DFT results

Q: What does r²SCAN+rVV10 give for C4H8ClF2NO2 (space group P21/c)?
A: The convex hull distance ΔE_hull is 147 meV per atom, the energy of cohesion is 4.28 eV atom⁻¹ and the crystal density is 1.81 g/cc.

Task: estimate the r²SCAN+rVV10 result for RbLa2AgTe4 (space group Cmcm).
Answer: shortest Ag–Te distance 2.80 Å, shortest La–Te distance 3.19 Å and shortest Rb–Te distance 3.55 Å

Q: What does DFT (r2SCAN) give for ordered Rb0.5Na0.5Hg2 (space group P6/mmm)?
A: The Bader partial charge averaged over Rb sites is 0.76 e, the Bader partial charge averaged over Na sites is 0.81 e and the Bader partial charge averaged over Hg sites is -0.39 e.

Q: What does rev-vdW-DF2 give for LiTaI6 (space group C2/m)?
A: The mh* (harmonic average over directions) is 0.590 m0.

Task: estimate the DFT (r2SCAN) result for ZrZnAl (space group Imma).
Answer: maximum sphere-projected spin moment 0.37 μB

Q: What does DFT (r2SCAN) give for Hf5Zr (space group P-62m)?
A: The hafnium 5d occupation number per atom is 3.0, the hafnium 5d band centre (filled states only, Fermi level at zero) is -1.75 eV, the zirconium 4d occupation number per atom is 3.1 and the zirconium 4d band centre (filled states only, Fermi level at zero) is -1.73 eV.

Task: estimate the PET-OMat-S (machine-learned potential) result for rock-salt hafnium monocarbide (space group Fm-3m) (uniaxial [110] strain of +1.5%, laterally clamped).
Answer: lowest q = 0 optical phonon frequency ν_opt (minus sign if imaginary) 339.7 1/cm

Task: estimate the DFT (r2SCAN) result for Ba2Ag5BiS6 (space group C2/m) (remark: has imaginary modes).
Answer: softest phonon mode frequency (negative if unstable) -24 1/cm, phonon cutoff frequency 330 1/cm and highest longitudinal-optic mode frequency at the Brillouin zone centre 330 1/cm

Q: What does DFT (r2SCAN) give for Ca2Zn12Al5 (space group R-3m) (remark: metallic, and in good metals electrons carry most of the heat)?
A: The bulk/shear modulus ratio is 1.69, the P-wave velocity VP is 5.10 km s⁻¹, the S-wave velocity VS is 2.93 km s⁻¹, the Debye sound velocity vD is 3.26 km s⁻¹, the Debye temperature TD is 382 K and the glass limit of κ_lat is 0.95 W/(m·K).

Q: What does DFT (r2SCAN) give for K2Na2GeO4 (space group C2/m)?
A: The lowest q = 0 optical phonon frequency ν_opt (minus sign if imaginary) is -181.1 1/cm, the mean electronic dielectric constant ε∞ is 3.406 and the directionally averaged long-wavelength refractive index is 1.845.

Q: What does r²SCAN+U give for K2MnO4 (space group Pnma)?
A: The first moment of the normalized phonon density of states is 315 1/cm, the Debye temperature from the mean phonon frequency is 604 K, the largest frequency gap in the phonon band structure is 423 1/cm, the vibrational energy at 0 K is 58.6 meV per atom and the isochoric specific heat capacity (298 K) is 0.704 J/(g K).

Q: What does optB88-vdW give for Cs4CrSe4 (space group I-42m)?
A: The calculated energy gap is 0.7 eV.

Q: What does DFT (r2SCAN) give for Ag2RuF6 (space group C2/m)?
A: The b-axis hole effective mass is 5.5 m0, the effective mass of holes in a direction inclined at 14° to [101] is 7.3 m0 and the effective mass of holes in a direction inclined at 5° to [10−1] is 20 m0.

Q: What does DFT (r2SCAN) give for CsRb(NO3)2 (space group C2/c)?
A: The convex hull distance ΔE_hull is 13 meV per atom, the energy of cohesion is 3.86 eV atom⁻¹ and the crystal density is 2.86 g/cc.

Task: estimate the r²SCAN shifted to the HSE06 gap result for NaErS2 (space group R-3m) (remark: 4f levels left out).
Answer: photon energy hν at the 1 per micron onset of direct absorption 4.21 eV, calculated offset of the absorption onset above the band gap 0.96 eV, photon energy hν at the 10 per micron onset of direct absorption 4.25 eV, α at 589 nm (direct transitions only) 0.00 per μm and ideal solar cell efficiency for a 0.5 μm thick absorber with direct absorption only 0.0 %

Q: What does DFT-PBEsol give for ScAgGa (space group P31m)?
A: The mean density of states in a window of roughly ±0.4 eV centred on EF is 0.504 states/eV per atom.

Q: What does r²SCAN+rVV10 give for RbTlHgBr4 (space group P21/m)?
A: The b-axis hole effective mass is 2.0 m0, the mh at 3° to [100] is 3.1 m0 and the mh* (3° from c*) is 14 m0.

Task: estimate the r²SCAN+rVV10 result for ordered Cd0.5Zn0.5Se (space group R3m).
Answer: average electron effective mass 0.12 m0

Task: estimate the DFT (r2SCAN) result for Ti4GaC2Bi (space group P-6m2).
Answer: carbon 2p occupation number per atom 3.4, carbon 2p band centre (filled states only, Fermi level at zero) -3.68 eV, bismuth 6s occupation number per atom 1.7, bismuth 6s band centre (filled states only, Fermi level at zero) -12.10 eV and bismuth 6p occupation number per atom 3.5

Task: estimate the DFT (r2SCAN) result for CaTiN2 (space group I-42d) (with the lattice vectors of CaSnN2).
Answer: lowest q = 0 optical phonon frequency ν_opt (minus sign if imaginary) 74.21 1/cm, mean electronic dielectric constant ε∞ 6.421 and directionally averaged long-wavelength refractive index 2.534

Task: estimate the DFT (r2SCAN) result for YZr2Cu4Ge4 (space group Immm).
Answer: plasma frequency ωp 3.19 eV, square root of the mean-square Fermi velocity 4.19 ×10⁵ m/s, product of resistivity and mean free path 22.4 ×10⁻¹⁶ Ω m², minimum plasma energy ħω_p 2.57 eV, Drude plasma energy (maximum over directions) 3.67 eV and ρλ product along the best axis 15.2 ×10⁻¹⁶ Ω m²

Task: estimate the DFT (r2SCAN) result for Ca2Ni3Si2 (space group Pmma).
Answer: 400–700 nm absorption cross section per volume of a sphere in water in the small-particle limit 25 μm²/μm³ and 700–1350 nm absorption cross section per volume of a sphere in water in the small-particle limit 5.1 μm²/μm³

Task: estimate the hybrid DFT (HSE06) result for the (010) surface plane of BeCd2SeTe2 (space group Imm2) (4.3 Å thick film).
Answer: E_vac − E_CBM 2.9 eV

Q: What does DFT (r2SCAN) give for Y4MgZn2Ga (space group R-3m)?
A: The real part of the dielectric function at 633 nm is 5.8 and the imaginary part of the dielectric function at 633 nm is 20.

Task: estimate the vdW-DF-cx result for In3Ga2P5 (space group R-3m) (on the lattice of In3Al2P5).
Answer: mean density of states in a window of roughly ±0.2 eV centred on EF 0.484 states/eV per atom

Task: estimate the DFT (r2SCAN) result for Al2O3 (space group C2/m).
Answer: shear modulus 55.7 GPa, Young modulus 148 GPa, Poisson ratio (ν) 0.33, crystal density 3.08 g/cc, bulk modulus 141 GPa and AU 3.8
Measurements on it find a density of 3.56 g/cm³ (θ, monoclinic). Measurements on Al2O3 (R-3c) find a shear modulus of 163.2 GPa (295 K, Voigt-Reuss-Hill average of measured elastic constants). Measurements on Al2O3 (phase not stated) find a Young's modulus of 380 GPa (whisker) and a Poisson's ratio of 0.22 (ceramic, 99% Al2O3). Measurements on Al2O3 (trigonal, R-3c) find a bulk modulus of 251 GPa (polycrystal, 293 K).

Task: estimate the DFT (r2SCAN) result for Rh4AuGa3 (space group P4/mmm).
Answer: rhodium 4d occupation number per atom 8.4, rhodium 4d band centre (filled states only, Fermi level at zero) -2.45 eV, gold 5d occupation number per atom 9.6, gold 5d band centre (filled states only, Fermi level at zero) -4.53 eV, gallium 4s occupation number per atom 1.1 and gallium 4s band centre (filled states only, Fermi level at zero) -7.47 eV

Q: What does DFT (r2SCAN) give for TiGa4C4 (space group P-3m1)?
A: The crystal density is 5.86 g/cc, the decomposition energy (negative if stable) is 419 meV per atom, the energy of cohesion is 4.96 eV atom⁻¹ and the D(EF) is 0.14 per eV per atom.

Task: estimate the DFT (r2SCAN) result for the (10-11) surface plane of H-phase Ti2AlC (outermost layer a half-occupied layer of C, subsurface Al).
Answer: isotropic surface stress f (tensile positive) 0.8 N/m

Q: What does DFT (r2SCAN) give for SnGe2C3Si2 (space group P1) (-1.2% (001) biaxial strain)?
A: The calculated energy gap is 0.3 eV.

Q: What does DFT (r2SCAN) give for γ-orthorhombic boron?
A: The conduction-band Fröhlich electron–phonon coupling constant is 0.147, the Eb (electron polaron) is 7.7 meV, the electron polaron effective mass is 0.52 m0, the Fröhlich polaron coupling constant for holes is 0.156, the polaronic binding energy of a hole is 8.1 meV and the hole polaron effective mass is 0.56 m0.

Task: estimate the hybrid DFT (HSE06) result for ZnAl2SnAs4 (space group I-42m).
Answer: calculated energy gap 1.6 eV